Computed values

Heusler Co2MnGa, vanadium substitutional on Co, sublattice concentration 1/16 / r2SCAN (remark: doubtful) / lattice parameter along the a axis 5.707 angstrom / average of the 8 shortest interatomic distances from the doping site 2.526 angstrom / ΔV_atom/V_atom 1.581 %
GaGeO3 (space group P-31m, No. 162) / r2SCAN / static dielectric constant κ 9.1
cuprite copper(I) oxide, complex formed by a Cu vacancy and an interstitial H atom / r2SCAN / binding energy of the complex (positive if bound) for V_Cu (q = -1) + H_i (q = +1) → (V_Cu–H_i) (q = 0) 1.93 eV
α-quartz germania (space group P3121, No. 152), complex formed by a N substitutional on O and an Y substitutional on Ge / HSE06 (remark: N_O–Y_Ge can rearrange into a lower defect; shallow levels aren't counted) / lower limit of the stable charge-state range -2 e
YAuAl2 (space group Cmcm, No. 63) / r2SCAN / elastic constant C11 195 GPa / elastic constant C12 57.0 GPa / elastic constant C13 84.6 GPa / elastic constant C22 213 GPa / elastic constant C23 50.2 GPa / elastic constant C33 154 GPa
In4BPAs4 (space group Imm2, No. 44) / r2SCAN / cell volume per atom 24.6 Å³/atom
Ni8In2As (space group P4/mmm, No. 123) / r2SCAN / nearest-neighbour Ni–As distance 2.31 angstrom / closest Ni–Ni contact distance 2.58 angstrom / nearest-neighbour Ni–In distance 2.62 angstrom
melt-quenched amorphous Si–O–N (33.9 at.% Si, 62.8 at.% O and 3.3 at.% N) / r2SCAN+rVV10 (remark: a learned potential made the glass; the cells have voids) / harmonic phonon specific heat at 100 K 0.246 kJ/(kg K) / harmonic phonon specific heat at 150 K 0.396 kJ/(kg K) / harmonic phonon specific heat at 200 K 0.525 kJ/(kg K) / harmonic phonon specific heat at 250 K 0.634 kJ/(kg K) / harmonic phonon specific heat at 300 K 0.727 kJ/(kg K) / harmonic phonon specific heat at 400 K 0.870 kJ/(kg K)
Sr3Au4Al4 (space group Immm, No. 71) / r2SCAN / average net Bader charge per Sr atom 1.36 e / average net Bader charge per Au atom -2.26 e / average net Bader charge per Al atom 1.24 e
α-molybdenum(VI) oxide / HSE06 (remark: it relaxed far from the starting structure) / calculated smallest direct band-gap energy Eg,dir 4.47 eV; vs lab value: MoO3 (orthorhombic alpha-MoO3, Pnma): smallest direct gap 3.2 eV (nanostructure, diffuse reflectance spectroscopy)
C26H28CoF2N4O10 (space group P-1, No. 2) / r2SCAN+rVV10 / Weiss temperature θW -0.12 K
Cs2NaCuCl6 (space group Fm-3m, No. 225) / r2SCAN+rVV10 / m*_DOS (electrons) 1.6 m₀ / Nc at 300 K 4.9e+19 cm⁻³ / energy separation to the next conduction band of the same spin 0.23 eV / hole effective mass 2.5 m₀ / density-of-states mass md* for holes 4.4 m₀ / valence band effective density of states Nv at 300 K 2.3e+20 cm⁻³
ScPd2Zn3 (space group P4mm, No. 99) / HSE06 / density of states within about 0.4 eV of the Fermi energy 0.326 states/eV per atom
Na2BaSi2O6 (space group P21, No. 4) / r2SCAN / E_above_hull 8 meV per atom / cohesive energy 5.64 eV per atom / density 3.60 g/cm^3
beryllium hydroxide (space group P212121, No. 19) / r2SCAN / vibrational Helmholtz energy A_vib at 50 K 190 meV per atom / vibrational Helmholtz energy A_vib at 100 K 189 meV per atom / vibrational Helmholtz energy A_vib at 200 K 186 meV per atom / vibrational Helmholtz energy A_vib at 298 K 180 meV per atom / vibrational Helmholtz energy A_vib at 600 K 137 meV per atom / vibrational Helmholtz energy A_vib at 1000 K 39 meV per atom
Hf6CoSe2 (space group P-62m, No. 189), +1.6% axial strain in the [1-100] direction / HSE06 / cell volume per atom 18.8 Å³/atom
BaUZrO6 (space group P-31c, No. 163) / r2SCAN / 4d orbital population per Zr atom (occupied states) 1.7 / occupied Zr 4d band centre relative to the VBM -2.65 eV / 2p orbital population per O atom (occupied states) 4.8 / occupied O 2p band centre relative to the VBM -1.83 eV
B2 CoGa, (111) biaxial strain, ε = -1.5% / r2SCAN / density of states within about 0.2 eV of the Fermi energy 0.600 states/eV per atom / ⟨vF⟩ 2.685 10⁵ m/s / strain energy 6.704 meV per atom / average in-plane stress (σxx + σyy)/2 (tensile > 0) -6.390 GPa
Cs2KMoBrF5 (space group I4mm, No. 107), (001) biaxial strain, ε = -3% / r2SCAN / minimum optical phonon frequency ω_min at the Γ point (imaginary modes negative) 52.39 1/cm
MgNb2Ni3 (space group P4/mmm, No. 123) / HSEsol (remark: without LO-TO splitting) / top zone-centre optical mode 294 1/cm
Y3Pd4In4 (space group Immm, No. 71) / r2SCAN / density of states at the Fermi level 0.58 per eV per atom
Na2PbP2O7 (space group P-1, No. 2) / the Bethe-Salpeter equation (on r2SCAN's bands) / BSE binding energy of the lowest singlet exciton 1.002 eV / singlet–triplet energy gap ΔEST 508.1 meV / oscillator strength f of the lowest-energy bright exciton, maximized over light polarization 5.16 per nm³ / total oscillator strength per unit volume of the lowest-energy bright exciton 1.72 per nm³ / energy difference ΔE between the first non-dark singlet state and the lowest singlet state 112 meV / splitting between the lowest singlet and the lowest bright exciton 112 meV
CsTlBr2 (space group R-3m, No. 166) / LDA (remark: doubtful) / hole effective mass (harmonic mean over directions) 1.393 m₀
Zn4P6N12S (space group I-43m, No. 217), F substitutional on S, chemical potentials set by the host's decomposition products / r2SCAN with HSE06 band edges (remark: further charges may be stable) / charge-state +1 formation energy (EF at the VB maximum) -0.92 eV / charge-state 0 formation energy (EF at the VB maximum) 2.73 eV / charge-state -1 formation energy (EF at the VB maximum) 6.10 eV / charge-state -2 formation energy (EF at the VB maximum) 11.28 eV / charge-state -3 formation energy (EF at the VB maximum) 16.34 eV
TaPd8Au2 (space group C2/m, No. 12) / r2SCAN / density of states at the Fermi level 0.31 per eV per atom
Ag3BiO3 (space group I41, No. 80), Ag vacancy, Wyckoff position 8b (0.03, 0.59, 0.12), chemical potentials fixed by the host's decomposition products / r2SCAN with HSE06 band edges (remark: further charges may be stable) / formation energy for EF in the middle of the band gap -0.10 eV
LaOsGe3 (space group I4mm, No. 107) / r2SCAN / cell volume per atom 20.2 Å³/atom
Mn5Ru (space group C2/m, No. 12) / r2SCAN / Bader volume averaged over Mn sites 13.1 Å^3 / Bader volume averaged over Ru sites 19.0 Å^3
zinc blende cadmium telluride, complex formed by an As substitutional on Te and an In substitutional on Cd / r2SCAN / binding energy of the complex (positive if bound) for As_Te (q = -1) + In_Cd (q = +1) → (As_Te–In_Cd) (q = 0) 0.59 eV
Cu2Mg(PO4)2 (space group P1) / the RPA on the spins' coupling (on r2SCAN+U's orbitals) / RPA energy gain of ferromagnetic over antiparallel alignment -2 meV per magnetic atom
Rb2CoSe2 (space group Ibam, No. 72) / r2SCAN+rVV10 / Bader volume averaged over Rb sites 29.7 Å^3 / Bader volume averaged over Co sites 13.7 Å^3 / Bader volume averaged over Se sites 40.8 Å^3
ilmenite-type calcium stannate(10-11) slab, 18.2-Å-thick slab / r2SCAN+rVV10+SOC / calculated energy band gap 2.75 eV; vs lab value: bulk CaSnO3 (R-3): band gap 4.4 eV (powder, optical absorption)